LiBaAlBi2 [I-4m2] by HSE06 -> theoretical VBM–CBM gap 0.30 eV
trigonal ScLuLa₂O₆(112̄0) [P3m1, trigonal], 5.6 Å thick by sX-LDA -> theoretical VBM–CBM gap 3.59 eV
monoclinic Ir₂Ni [C2/m, monoclinic] by r2SCAN -> unsigned on-site spin magnetic moment (Ni, w/ SOC) 0.49 μ_B
rhombohedral Sn₃PS₄F₃ [R3, rhombohedral] by r2SCAN (remark: signs depend on the cell's orientation) -> clamped-ion electro-optic coefficient r51 -2.17 pm/V, clamped-ion electro-optic coefficient r13 -2.54 pm/V, clamped-ion electro-optic coefficient r11 0.20 pm/V, clamped-ion electro-optic coefficient r22 0.13 pm/V, clamped-ion electro-optic coefficient r33 1.43 pm/V, clamped-ion electro-optic coefficient r41 0.00 pm/V
KGe [P-43n] by r2SCAN -> volume per atom 32.5 A^3/atom [measured: volume 32.65 Å³/atom (296 K, diffraction)]
YZrTe3 [C2/m] by r2SCAN+rVV10 -> volume per atom 30.9 A^3/atom
monoclinic AsSBr [P2₁/c, monoclinic] by r2SCAN+rVV10 -> average As Bader charge 0.94 e, average S Bader charge -0.55 e, average Br Bader charge -0.39 e
tetragonal YSrSb [I4/mmm, tetragonal] by r2SCAN+rVV10 -> modulus of elasticity in shear 26.3 GPa, E 65.2 GPa, Poisson's ratio (μ) 0.24, mass density 4.98 g/cm³, bulk modulus (K) 41.5 GPa, universal elastic anisotropy (A_U) 0.22
rhombohedral CdSnS₂ [R3̄m, rhombohedral], at the lattice parameters of SnHgS₂ by r2SCAN -> average nearest-neighbor distance 2.855 angstrom, average nearest-neighbor distance at the 12-coordinate Cd site 3.694 angstrom
Cs2SnS4 [C2/m] by r2SCAN+rVV10 -> S–S nearest-neighbor distance 2.08 angstrom, shortest Sn–S distance 2.32 angstrom, shortest Cs–S distance 3.44 angstrom
BaSrS2O6 [R-3], on the lattice of BaSrSe2O6 by PBEsol -> lowest optical-branch frequency at the BZ center (negative for an imaginary mode) 55.84 1/cm, relative permittivity ε_r (electronic contribution, averaged over directions) 2.953, static refractive index n(0) averaged over directions 1.718, birefringence Δn (n_e − n_o) -0.087
monoclinic CsMnF₄·2H₂O [C2/c, monoclinic] by r2SCAN+U and HSE06 -> ε_s 5.0
MgCdTeSe [R3m] by r2SCAN and r2SCAN+rVV10 (remark: signs depend on the cell's orientation) -> clamped-ion electro-optic coefficient r33 3.39 pm/V, clamped-ion electro-optic coefficient r22 -1.86 pm/V, clamped-ion electro-optic coefficient r13 -0.53 pm/V, clamped-ion electro-optic coefficient r51 -0.54 pm/V
tetragonal EuLi₄N₂ [I4₁/amd, tetragonal] by r2SCAN -> fraction of incident sunlight absorbed by an opaque specimen 77 %, VLT (10 nm film) 75 %, hyperbolic spectral bandwidth Δ(ħω) 0.00 eV, average interband ε₂ between 800 and 2500 nm 5.5
orthorhombic Ni₃La₂(110) [Cmce, orthorhombic], terminated by half a plane of Ni, with LaNi beneath by r2SCAN -> perpendicular relaxation of the outermost nickel atoms away from the slab's central plane -0.56 angstrom
hexagonal Ga₂SrBaGe₂ [P6₃/mmc, hexagonal] by r2SCAN -> EFG V_zz (Ba) -1.15 ×10²¹ V/m², η of the EFG at Ba 0.00, unsigned quadrupole coupling constant (QCC) of Ba 6.56 MHz, position of the highest-frequency peak in the barium NQR spectrum 3.28 MHz, EFG V_zz (Sr) 2.65 ×10²¹ V/m², η of the EFG at Sr 0.00
NbCuGeSi [P4/nmm] by r2SCAN -> ħω_p 1.94 eV, square root of the mean-square Fermi velocity 2.94 ×10⁵ m/s, ρ·λ 44.0 ×10⁻¹⁶ Ω m², smallest intraband plasma frequency 1.93 eV, maximum plasma frequency 1.96 eV, ρ_0λ along the best axis 42.1 ×10⁻¹⁶ Ω m²
cubic PaRbS₃ [Pm3̄m, cubic], Ba-for-Rb substitution (BaRb), under the most favorable growth conditions for the defect by r2SCAN+rVV10 with HSE06 band edges (remark: further charges may be stable) -> energy of defect formation with the Fermi level at the gap centre -0.17 eV
orthorhombic PdCs₂I₃Br [Amm2, orthorhombic] by r2SCAN+rVV10 -> average Cs Bader charge 0.83 e, average Pd Bader charge 0.24 e, average I Bader charge -0.44 e, average Br Bader charge -0.58 e
Sr8Ge3N4 [Cc] by r2SCAN+rVV10 -> mean Bader basin volume V_Bader of Sr 21.8 Å³, mean Bader basin volume V_Bader of Ge 41.9 Å³, mean Bader basin volume V_Bader of N 19.7 Å³
trigonal Ti₂₃SbAl₈C₁₆ [P3m1, trigonal] by LDA -> N(E) within ~0.4 eV of E_F 0.351 states/eV per atom
orthorhombic AlMnTa(110) [Imma, orthorhombic] by r2SCAN -> surface energy σ 2.63 J/m²
orthorhombic Mg₂AgF₅ [Cmcm, orthorhombic], holes by HSE06 + spin-orbit coupling -> maximum power factor divided by relaxation time at 300 K 15 ×10¹⁰ W/(m K² s), maximum power factor divided by relaxation time at 600 K 24 ×10¹⁰ W/(m K² s), maximum power factor divided by relaxation time at 900 K 28 ×10¹⁰ W/(m K² s)
HfTaNb2C4 [P2/m] by r2SCAN -> formation energy per atom -0.78 eV per atom
monoclinic CuTl₂S₆ [C2/c, monoclinic] by r2SCAN+rVV10 -> EFG V_zz (Tl) -4.23 ×10²¹ V/m², η of the EFG at Tl 0.97, EFG V_zz (Cu) -4.15 ×10²¹ V/m², η of the EFG at Cu 0.23, unsigned quadrupole coupling constant (QCC) of Cu 22.1 MHz, position of the highest-frequency peak in the copper NQR spectrum 11.1 MHz
orthorhombic cobaltous carbonate [Pnma, orthorhombic], for T = 300 K by r2SCAN+U -> cubic anharmonic force as a percentage of the harmonic force at classical thermal displacements 12, Γ_4ph as a percentage of Γ_total for heat-carrying phonons 7, tunnelling contribution as a percentage of thermal conductivity 6
cubic Ba₄O₃ [P4̄3m, cubic] by r2SCAN+rVV10 -> unsigned quadrupole coupling constant (QCC) of O 0.433 MHz, position of the highest-frequency peak in the oxygen NQR spectrum 0.130 MHz
trigonal Ag₂SrSe₂ [P3̄m1, trigonal] by DD-RSH-CAM with spin-orbit coupling -> theoretical VBM–CBM gap 1.76 eV
monoclinic TiSi₂O₆ [C2/c, monoclinic], F-for-O substitution (FO), 8f position, fractional coordinates 0.14, 0.24, 0.22, synthesis conditions most favouring the defect by r2SCAN with HSE06 band edges (remark: further charges may be stable) -> energy of defect formation with the Fermi level at the gap centre -0.70 eV
triclinic AgRb₂PS₄ [P1̄, triclinic] by r2SCAN+rVV10 -> hole effective mass along a direction 6° from [11̄0] 1.5 m_e, hole effective mass along a direction 11° from [110] 2.8 m_e, hole effective mass at 7° from the normal to the ab plane 8.0 m_e
tetragonal SnPtNi₂ [P4/mmm, tetragonal] by r2SCAN -> single-crystal elastic constant C11 299 GPa, single-crystal elastic constant C12 160 GPa, single-crystal elastic constant C13 152 GPa, single-crystal elastic constant C33 265 GPa, single-crystal elastic constant C44 105 GPa, single-crystal elastic constant C66 85.4 GPa
HfTaMo6 [Amm2] by r2SCAN -> imaginary part of the interband dielectric function at 0.5 eV 76, imaginary part of the interband dielectric function at 0.75 eV 45, imaginary part of the interband dielectric function at 1 eV 40, imaginary part of the interband dielectric function at 1.25 eV 39, imaginary part of the interband dielectric function at 1.5 eV 32, imaginary part of the interband dielectric function at 2 eV 26